Computed values

Task: estimate the rev-vdW-DF2 result for a sheet of tungsten ditelluride (bilayer, parallel stacking, Te above a hollow site).
Answer: binding energy of the two layers 0.334 J/m²

Task: estimate the r2SCAN+rVV10 result for HgVO3 (P-1, no. 2).
Answer: density 7.09 g/cm³ and cohesive energy 4.76 eV/atom

Task: estimate the r2SCAN+rVV10 result for magnesium alanate (P-3m1, no. 164).
Answer: density 1.07 g/cm³, energy above competing phases 56 meV/atom and cohesive energy 2.62 eV/atom
As measured, it has a density of 1.1 g/cm³.

Q: What does r2SCAN+U fit to orders give for Fe2O3 (P42/m) (transition: Néel)?
A: The Curie-Weiss temperature by the fit to orders is -1521 K, the magnon bandwidth by the fit to orders is 122 meV and the magnon speed by the fit to orders is 37.5 km/s.
Experiment gives Fe2O3 (hematite, R-3c) a Curie-Weiss temperature of -2940 K.

Task: estimate the RPBE result for the (112) surface of CaRu2GeN (Cmcm).
Answer: adsorption energy of N by RPBE -0.53 eV

Q: What does r2SCAN give for U2AsS (R-3m, no. 166)?
A: The volume is 23.6 Å³ per atom.

Q: What does r2SCAN+rVV10 give for BaAg2Se2 (P-3m1, no. 164)?
A: The density-of-states mass of the electrons is 0.16 mₑ, the electron mass in the lightest direction is 0.15 mₑ, the electron mass in the heaviest direction is 0.19 mₑ, the electrons' distance to the next band at their edge is 1.52 eV, the density-of-states mass of the holes is 1.20 mₑ and the hole mass in the lightest direction is 0.53 mₑ.

Task: estimate the LDA result for Mo2GeSi (Fm-3m).
Answer: density of states within about 0.2 eV of the Fermi level 1.115 states/eV per atom and mean Fermi velocity 4.525 10⁵ m/s

Task: estimate the a learned potential, quasi-harmonic to first order, on a structure that the potential relaxed and DFT didn't result for La4Sn3 (I-43d, no. 220).
Answer: thermal expansion along c at 300 K by a learned potential 10.0 10⁻⁶/K

Q: What does PBEsol, from the optical spectrum give for Ba2ThS3 (P-3m1, no. 164) (wavelength: 633, thickness: 200)?
A: The plasma energy of the free electrons is 2.30 eV.

Q: What does r2SCAN give for Mn2CoNi2 (I4/mmm)?
A: The density is 8.04 g/cm³, the energy above competing phases is 87 meV/atom, the cohesive energy is 4.24 eV/atom and the states at Fermi level is 0.48 per eV per atom.

Q: What does HSE06 give for α2-Ti3Ga?
A: The theoretical band gap is 0.00 eV.

Task: estimate the r2SCAN+rVV10 result for Tl2HgSnSe4 (I-42m).
Answer: volume 27.9 Å³ per atom

Q: What does r2SCAN+rVV10 give for Cs3Rb4K2As3 (P-3m1, no. 164)?
A: The net magnetic moment is 0.00 μB per atom.

Q: What does PET-OMat-S+D3(BJ) (machine-learned potential) give for a sheet of 3R-zirconium dichloride (N = 3 layers)?
A: The cleavage energy is 0.33 J/m².

Task: estimate the PBEsol result for ReSTe (F-43m, no. 216).
Answer: lattice constant a 10.03 Å, density 9.103 g/cm³ and mean distance to the nearest neighbour 2.487 Å
Experiment gives it a = 10.044 Å (296 K, diffraction).

Q: What does PBEsol give for TiTaNb2 (Fm-3m)?
A: The density of states within about 0.2 eV of the Fermi level is 1.805 states/eV per atom, the mean Fermi velocity is 4.164 10⁵ m/s, the Drude plasma energy (mean over directions) is 7.927 eV and the resistivity times mean free path, ρλ (mean over directions) is 3.958 10⁻¹⁶ Ω m².

Q: What does HSE06 give for CuAu-ordered copper gallium sulfide (P-4m2, no. 115)?
A: The volume is 18.9 Å³ per atom.
In experiments on CuGaS2 (I-42d), the volume is 18.75 Å³/atom (diffraction).

Task: estimate the PET-MAD-S 1.6 (machine-learned potential) result for AuAg2In (P-3m1, no. 164).
Answer: lowest optical phonon at the zone centre (negative if imaginary) 52.46 cm⁻¹

Q: What does PBE give for PbGe (1 1 0) (F-43m, no. 216) (9.1 Å thick film) (remark: doubtful)?
A: The density of states within about 0.2 eV of the Fermi level is 0.176 states/eV per atom.

Q: What does PET-OMAD-S (machine-learned potential) give for hexagonal close-packed rhenium (-2.4% equibiaxial strain in (0001))?
A: The lowest optical phonon at the zone centre (negative if imaginary) is 134.8 cm⁻¹.

Q: What does PBEsol, Reuss's bound at 300 K give for YZn4Al4P8 (P3m1)?
A: The Reuss bulk modulus at 300 K by PBEsol is 81.3 GPa.

Q: What does GFN1-xTB (tight binding) give for In3GaN3As (Pm, no. 6) (uniaxial [100] strain of -3.6%)?
A: The volume is 17.8 Å³ per atom.

Q: What does r2SCAN give for Lu7Ni2B4C7 (I4/mmm)?
A: The formation energy is -0.65 eV per atom.

Q: What does r2SCAN, by a search for non-collinear orders give for Li3Mn4O7 (R3)?
A: The net moment with spins free to turn is 0.00 μB per formula unit.

Q: What does PBE give for MgCo2Ni2B4 (P-4m2, no. 115)?
A: The density is 5.97 g/cm³, the energy above competing phases is 102 meV/atom, the cohesive energy is 5.38 eV/atom and the states at Fermi level is 0.38 per eV per atom.

Q: What does PBE give for cubic boron nitride?
A: The theoretical band gap is 4.47 eV.
In the lab, BN (F-43m) shows a band gap of 6.17 eV (cubic, single crystal, indirect, estimated from luminescence, cathodoluminescence).

Q: What does PET-MAD-S 1.6+D3(BJ) (machine-learned potential) give for a sheet of Ga2TeSe (R3m, no. 160) (N = 2 layers)?
A: The cleavage energy is 0.30 J/m².

Q: What does PBEsol give for rocksalt tin arsenide (Fm-3m, no. 225)?
A: The electrons' mean free path at 300 K is 12.55 nm.

Q: What does r2SCAN+rVV10 give for RbKNa (Imma, no. 74)?
A: The density is 1.22 g/cm³, the energy above competing phases is 23 meV/atom, the cohesive energy is 0.94 eV/atom and the states at Fermi level is 0.66 per eV per atom.

Task: estimate the r2SCAN result for MgHg2Te3 (P3m1, no. 156).
Answer: mean electron effective mass 0.04 electron masses

Task: estimate the PBEsol result for MgHgS2 (P-4m2, no. 115) (-1% equibiaxial strain in (001)).
Answer: strain normal to the (001) plane 1.575 %